Calculated properties

r2SCAN meta-GGA gives RuAsTe (space group P2$_1$/c, monoclinic) (at T = 600 K) a frequency at which the normalised accumulated lattice thermal conductivity reaches 50% of 74 cm-1 and a frequency at which the normalised accumulated lattice thermal conductivity reaches 90% of 164 cm-1.
HSE06 hybrid DFT predicts that Sc2O2S (space group P-3m1) (temperature: 300, grain: 20) has a lattice part of the thermal conductivity parallel to c at 300 K (Boltzmann transport theory, HSE06 hybrid DFT) of 10.94 W m-1 K-1.
r2SCAN meta-GGA gives Cu$_2$SiS$_3$ (space group Cmc2$_1$, orthorhombic) a V/N of 17.4 Å³/atom.
HSE06 hybrid DFT gives Cu$_3$PuSe$_3$ (space group R$\bar{3}$, rhombohedral) a computed band gap of 1.57 eV.
r2SCAN meta-GGA gives Na$_3$Tb$_2$TmS$_6$ (space group C2/m, monoclinic) an energy separation ΔE to the next valence band of 0.00 eV.
r2SCAN meta-GGA predicts that La$_2$Ni$_4$GaGe$_3$ (space group P$\bar{4}$m2, tetragonal) has an imaginary part of the dielectric constant due to interband transitions at 3 eV of 11 and an imaginary part of the dielectric constant due to interband transitions at 5 eV of 8.5.
HSE06 hybrid DFT predicts that Cu$_4$ZnS$_4$ (space group I$\bar{4}$2m, tetragonal) has a computed band gap of 0.00 eV.
r2SCAN+U gives hexagonal dirubidium hexafluoromanganate (at T = 300 K) a lattice thermal conductivity along the a axis within a single 100 nm grain of 0.78 W m-1 K-1, a κ$_L$ along b in a single 100 nm grain of 0.78 W m-1 K-1 and an intragranular κ$_{lat}$ along the c axis (grain size 100 nm) of 0.63 W m-1 K-1.
r2SCAN with HSE06 band edges predicts that crystalline Os$_3$Re on amorphous ZrO$_2$, interfacial oxygen 4.5 nm⁻² (remark: a learned potential made the glass; doubtful) has a p-type Schottky barrier of 3.094 eV.
HSE06+D3 predicts that β-magnesium molybdate (space group C2/m, monoclinic) (remark: D3 may have made this false) has a computed band gap of 5.37 eV. In experiments on it, the band gap is 4.97 eV (single crystal, optical absorption edge).
HSE06 hybrid DFT gives a S dopant on an O site next to the O vacancy in alpha-quartz silicon(IV) oxide (space group P3$_2$21, trigonal) (remark: S_O–v_O(-2) has rearranged away from the named sites; the host may rearrange around S_O–v_O(-2)) a pair binding energy (E$_F$ at the CBM, > 0 is attractive) of 0.71 eV.
r2SCAN meta-GGA gives LaY4Au5 (space group P4/mmm) a partial DOS of La 5d states at E$_F$ per eV and La atom of 1.11, a partial DOS of La 4f states at E$_F$ per eV and La atom of 0.12, a partial DOS of Y 4d states at E$_F$ per eV and Y atom of 0.62 and a partial DOS of Au 5d states at E$_F$ per eV and Au atom of 0.078.
r2SCAN meta-GGA predicts that Rb$_3$KCu$_2$P$_2$ (space group Pm, monoclinic) (remark: doubtful) has a hole effective mass (harmonic mean over directions) of 2.035 m0.
r2SCAN meta-GGA predicts that Y$_3$Mg$_2$VS$_8$ (space group R$\bar{3}$m, rhombohedral) has an average vibrational frequency of the yttrium atoms of 149 cm-1, an average vibrational frequency of the magnesium atoms of 234 cm-1, an average vibrational frequency of the vanadium atoms of 182 cm-1 and an average vibrational frequency of the sulfur atoms of 233 cm-1.
HSE06 hybrid DFT predicts that NaTiVTe4 (space group P1) has a computed band gap of 0.00 eV.
r2SCAN+U gives CsNi$_2$F$_6$ (space group Fd$\bar{3}$m, cubic) a shear modulus of 34 GPa and an E of 87 GPa.